First-principles data

Compound, Symmetry, System, measured, Method, Remark, Result
alpha-Si3N4, P31c, "C substituting for N (site 4 of 4), 1 in 16", -, r2SCAN meta-GGA, -, largest single-site spin moment (m_max) 0.390 Bohr magnetons
TlCrSiO4, P213, -, -, r2SCAN meta-GGA, -, largest single-site spin moment (m_max) 2.750 Bohr magnetons
MgFeF4, Cmmm, "(100) surface, 6.7 Å film", -, HSEsol, -, largest single-site spin moment (m_max) 3.409 Bohr magnetons
O3-NaCrO2, R-3m, -, -, DFT (PBEsol), not the ground state, largest single-site spin moment (m_max) 2.407 Bohr magnetons
Mn₂PBr, "Cm, #8", -2% uniaxial strain along [100], -, HSEsol, -, largest single-site spin moment (m_max) 4.158 Bohr magnetons
grattarolaite (Fe₃PO₇), "R3m, #160", -2.25% biaxial strain in the (0001) plane, "unstrained Fe3PO7 (rhombohedral, non-centrosymmetric, R3m): ordered moment 4.3 μB (powder, for Fe)", HSEsol, not the ground state, largest single-site spin moment (m_max) 3.944 Bohr magnetons
MnCoCl2Br2, C2/m, -, -, r2SCAN0, not the ground state, largest single-site spin moment (m_max) 4.537 Bohr magnetons
La₃YO₆, "Pm, #6", "neutral La monovacancy (site 1 of 3), 30-atom cell", -, DFT (PBE), -, largest single-site spin moment (m_max) 0.438 Bohr magnetons
MnPS₃, "C2/m, #12", -, "ordered moment 4.43 μB (monoclinic layered, antiferromagnetic, for Mn, neutron powder diffraction)", DFT-LDA, -, largest single-site spin moment (m_max) 4.521 Bohr magnetons
CoBr2, -, "sheet, two layers, turned 180°, Br over a deeper Br", -, rev-vdW-DF2, -, largest single-site spin moment (m_max) 2.424 Bohr magnetons
MnBiSbTe₄, "R3m, #160", "2D slab, 1 layer", -, DFT-LDA, -, largest single-site spin moment (m_max) 4.540 Bohr magnetons
BaNi₂Mn₂O₈, "R3̄, #148", -, -, r2SCAN meta-GGA, -, largest single-site spin moment (m_max) 1.630 Bohr magnetons
AuCrS₂(112̄0) surface, "R3̄m, #166", 5.3 Å film, -, DFT (PBE), -, largest single-site spin moment (m_max) 3.050 Bohr magnetons
O3-type NaCrS₂(112̄0) surface, "R3̄m, #166", 8.8 Å film, -, DFT (PBEsol), -, largest single-site spin moment (m_max) 2.708 Bohr magnetons
MnFeP₂Se₆, -, "2D slab, on the lattice of MnFeP2S6", -, optB86b-vdW, -, largest single-site spin moment (m_max) 3.924 Bohr magnetons
Li₂VO₃, "Cc, #9", spins alternating (001) planes, -, r2SCANh, -, largest single-site spin moment (m_max) 0.765 Bohr magnetons
Fe₃SSe₂, "P3m1, #156", "2D slab, 1 layer", -, PBE+D3(BJ), -, largest single-site spin moment (m_max) 2.525 Bohr magnetons
Cs₂MnTe₂, "Ibam, #72", -, -, DFT (PBEsol), -, largest single-site spin moment (m_max) 4.178 Bohr magnetons
CdCl2-type CoCl₂, "R3̄m, #166", "+1.6% uniaxial strain along [11-20], other dimensions held", "unstrained CoCl2 (rhombohedral, R-3m): ordered moment 3.1 μB (for Co, neutron diffraction)", rVV10, -, largest single-site spin moment (m_max) 2.508 Bohr magnetons; total energy per atom referenced to zero strain 1.149 meV per atom; axial stress under uniaxial loading (tensile positive) 1.089 GPa
Pb₂FeAsO₆, "Fm3̄m, #225", at 5 GPa, -, PW91, -, largest single-site spin moment (m_max) 3.891 Bohr magnetons
Mn₃Sn(0001) surface, "P6₃/mmc, #194", 6.5 Å film, -, DFT (PBE), -, largest single-site spin moment (m_max) 2.528 Bohr magnetons
Fe₅Ga₃Sn₂, "Cmcm, #63", -, -, DFT (PBE), -, largest single-site spin moment (m_max) 2.220 Bohr magnetons
GdPd9Ga2, I41/amd, -, -, PBE+U, -, largest single-site spin moment (m_max) 6.900 Bohr magnetons
GeSi₂N₄, "P2₁/m, #11", "neutral Si monovacancy (site 1 of 2), 28-atom cell", -, optB88-vdW, -, largest single-site spin moment (m_max) 0.918 Bohr magnetons
Cr3FeO6, R3, -3% biaxial strain in the (0001) plane, -, mBJ, -, largest single-site spin moment (m_max) 4.092 Bohr magnetons
LiMnF3, Pccn, -, -, HSE06 hybrid DFT, -, largest single-site spin moment (m_max) 4.649 Bohr magnetons
Cd3MnAs2I2, P3m1, +1% uniaxial strain along [1-100], -, DFT (PBE), -, largest single-site spin moment (m_max) 4.858 Bohr magnetons
Ni₆GaGe, "P4/mmm, #123", 1 + 1 superlattice, -, DFT-LDA, -, largest single-site spin moment (m_max) 0.014 Bohr magnetons
CdV₂P₂O₁₀, "Fdd2, #43", -, -, PBE+U, -, largest single-site spin moment (m_max) 1.080 Bohr magnetons
Y2Fe3Ge5, Ibam, -, -, DFT (PBE), -, largest single-site spin moment (m_max) 1.890 Bohr magnetons
NaMnVO5, Pmn21, -, -, PBE+U, -, largest single-site spin moment (m_max) 2.910 Bohr magnetons
MnZnCl4, C2/m, "sheet, 2 layers", -, B3LYP, -, largest single-site spin moment (m_max) 4.471 Bohr magnetons